DFT results

Task: estimate the DFT (PBEsol) result for In2Si2O7 [C2/m].
Answer: shear modulus (Hill average) 63.28 GPa, Young's modulus (Hill average) 167.9 GPa, Poisson's ratio (Hill average) 0.327, longitudinal speed of sound in a polycrystal 7.027 km/s and transverse speed of sound in a polycrystal 3.564 km/s

Task: estimate the PET-OMAD-S (machine-learned potential) result for c-BP (pressurized to 5 GPa).
Answer: shear modulus (Hill average) 138.0 GPa, Young's modulus (Hill average) 329.1 GPa, elastic constant C11 321.4 GPa, elastic constant C12 107.2 GPa, elastic constant C44 163.4 GPa and Poisson's ratio (Hill average) 0.193
When BP (F-43m) at ambient pressure is measured, the shear modulus is 136 GPa, the Young's modulus is 324 GPa and the Poisson's ratio is 0.19. When BP (zincblende, F-43m) at ambient pressure is measured, the C11 is 315 GPa, the C12 is 100 GPa (298 K, Brillouin scattering) and the C44 is 160 GPa (298 K, Brillouin scattering).

Q: What does PET-OMAD-S (machine-learned potential) give for CuAl3 [#139]?
A: The shear modulus (Hill average) is 27.35 GPa, the Young's modulus (Hill average) is 74.47 GPa, the elastic constant C11 is 130.1 GPa, the elastic constant C12 is 77.71 GPa, the elastic constant C13 is 59.33 GPa and the elastic constant C33 is 151.7 GPa.

Q: What does PET-OMat-S (machine-learned potential) give for TiGe [#216] (at the lattice parameters of SnGe)?
A: The shear modulus (Hill average) is 0.31 GPa, the Young's modulus (Hill average) is 0.940 GPa, the elastic constant C11 is 25.26 GPa, the elastic constant C12 is 24.88 GPa, the elastic constant C44 is 0.44 GPa and the Poisson's ratio (Hill average) is 0.494.

Task: estimate the DFT-LDA result for ordered Cd0.75Hg0.25Se [#215].
Answer: shear modulus (Hill average) 15.64 GPa, Young's modulus (Hill average) 43.04 GPa, highest zone-centre vibration of the computed cell 192.3 cm⁻¹, energy of mixing from HgSe and CdSe in the F-43m structure 3.535 meV/atom, Poisson's ratio (Hill average) 0.376 and longitudinal speed of sound in a polycrystal 3.499 km/s

Task: estimate the PET-OMAD-S (machine-learned potential) result for fluorite-type SrCl2 [Fm-3m].
Answer: shear modulus (Hill average) 14.50 GPa, Young's modulus (Hill average) 38.43 GPa, elastic constant C11 70.65 GPa, elastic constant C12 19.53 GPa, elastic constant C44 9.74 GPa and highest zone-centre vibration of the computed cell 203.2 cm⁻¹
In experiments on it, the shear modulus is 14.34 GPa (fluorite, 300 K, Hill average of single-crystal constants, pulse ultrasonic elastic constants), the C11 is 68 GPa (fluorite, single crystal, 300 K, ultrasonic), the C12 is 17.3 GPa (195 K, ultrasonic pulse echo) and the C44 is 9.45 GPa (fluorite, single crystal, 300 K, ultrasonic).

Task: estimate the DFT (PBEsol) result for RbLaO2 [R-3m].
Answer: shear modulus (Hill average) 36.73 GPa, Young's modulus (Hill average) 94.15 GPa, elastic constant C11 158.2 GPa, elastic constant C12 57.14 GPa and elastic constant C13 33.76 GPa

Q: What does DFT (PBEsol) give for 3C-SiC [#216]?
A: The shear modulus (Hill average) is 187.2 GPa, the Young's modulus (Hill average) is 437.9 GPa, the elastic constant C11 is 389.3 GPa, the elastic constant C12 is 137.0 GPa, the elastic constant C44 is 243.8 GPa and the Poisson's ratio (Hill average) is 0.170.
Experiment gives it a shear modulus of 191 GPa (β), a Young's modulus of 430 GPa (β, cubic), a C11 of 390 GPa (cubic), a C12 of 142 GPa (cubic), a C44 of 251 GPa (3C, Brillouin spectroscopy) and a Poisson's ratio of 0.16 (β, cubic, polycrystal, chemical vapor deposited).